Task: estimate the PET-OMat-S (machine-learned potential) result for HfTiB2 [P4/mmm].
Answer: volume 13.0 Å³/atom

Task: estimate the HSE result for Ca<sub>5</sub>Sb<sub>3</sub>H [I4/mcm].
Answer: volume 27.7 Å³/atom

In the lab, TiC (Fm-3m) at ambient pressure shows a volume of 10.13 Å³/atom (diffraction).
Task: estimate the PET-OMAD-S (machine-learned potential) result for rocksalt TiC (at 12 gigapascals).
Answer: volume 9.5 Å³/atom

Task: estimate the r2SCAN+rVV10 result for LuAgTe<sub>2</sub> [Cc].
Answer: volume 27.7 Å³/atom

Q: What does r2SCAN+rVV10 give for ScRuP [Pnma]?
A: The volume is 14.9 Å³/atom.

In experiments on GeO2 (P42/mnm), the volume is 9.21 Å³/atom (diffraction).
Task: estimate the GGA-PBE result for rutile GeO2 [P42/mnm].
Answer: volume 9.8 Å³/atom

Q: What does r2SCAN+rVV10 give for Cs<sub>2</sub>HgPb [I-42m]?
A: The volume is 51.3 Å³/atom.

Q: What does DFT-LDA give for Na5Mg [P-62m]?
A: The volume is 30.7 Å³/atom.

When CaF2 (Fm-3m) at ambient pressure is measured, the volume is 13.58 Å³/atom (diffraction).
Q: What does DFT-LDA give for CaF<sub>2</sub> [Fm-3m] (at 5 gigapascals)?
A: The volume is 12.1 Å³/atom.

Task: estimate the r2SCAN+rVV10 result for ThZrN<sub>2</sub> [R-3m].
Answer: volume 14.2 Å³/atom

Task: estimate the r²SCAN result for W<sub>2</sub>IrCu [Pmm2].
Answer: volume 14.4 Å³/atom

In experiments on NiSe (P63/mmc), the volume is 15.51 Å³/atom (diffraction).
Task: estimate the GGA-PBEsol result for hexagonal NiSe [P6<sub>3</sub>/mmc].
Answer: volume 14.7 Å³/atom

Q: What does HSE give for Ba<sub>2</sub>HgWO<sub>6</sub> [I4/m]?
A: The volume is 15.0 Å³/atom.

Q: What does r²SCAN give for ThCuGa [I4<sub>1</sub>md]?
A: The volume is 21.2 Å³/atom.

Q: What does PET-OMAD-S (machine-learned potential) give for B3N2Sb [I-4m2]?
A: The volume is 9.6 Å³/atom.

Q: What does r2SCAN+rVV10 give for ordered Na<sub>2.5</sub>Li<sub>0.5</sub>BP<sub>2</sub> [P-1]?
A: The volume is 21.0 Å³/atom.

Q: What does GGA-PBE give for BaBe<sub>2</sub>P<sub>2</sub> [P-3m1]?
A: The volume is 18.8 Å³/atom.

In the lab, unstrained InP (F-43m) shows a volume of 25.41 Å³/atom (diffraction).
Task: estimate the PET-MAD-S 1.6 (machine-learned potential) result for zinc-blende InP [F-43m] (+2.4% uniaxial strain along [110]).
Answer: volume 26.0 Å³/atom

Experiment gives unstrained SiO2 (P3121) a volume of 12.58 Å³/atom (diffraction).
Q: What does BKS (force field) give for β-cristobalite SiO<sub>2</sub> [I-42d] (+3% isotropic strain within the (001) plane) (remark: doubtful: it relaxed to a cell whose proportions differ from the given one's by over 8%)?
A: The volume is 17.1 Å³/atom.

Q: What does r²SCAN give for Co<sub>2</sub>AlSi [Fm-3m]?
A: The volume is 10.8 Å³/atom.

Q: What does SevenNet-0+D3(BJ) (machine-learned potential) give for GeHgLi2O4 [C222_1, orthorhombic] (+1.5% uniaxial deformation along [010])?
A: The volume is 12.8 Å³/atom.

When HfN (Fm-3m) is measured, the volume is 11.53 Å³/atom (diffraction).
Q: What does revTPSS give for rock-salt HfN [Fm-3m]?
A: The volume is 11.5 Å³/atom.

As measured, CsCl (Pm-3m) has a volume of 34.84 Å³/atom (diffraction).
Task: estimate the PET-OMAD-S (machine-learned potential) result for α-CsCl.
Answer: volume 33.5 Å³/atom

Q: What does GGA-PBE give for ordered CoGe<sub>0.5</sub>Si<sub>0.5</sub> [P2<sub>1</sub>/m] (remark: doubtful)?
A: The volume is 12.5 Å³/atom.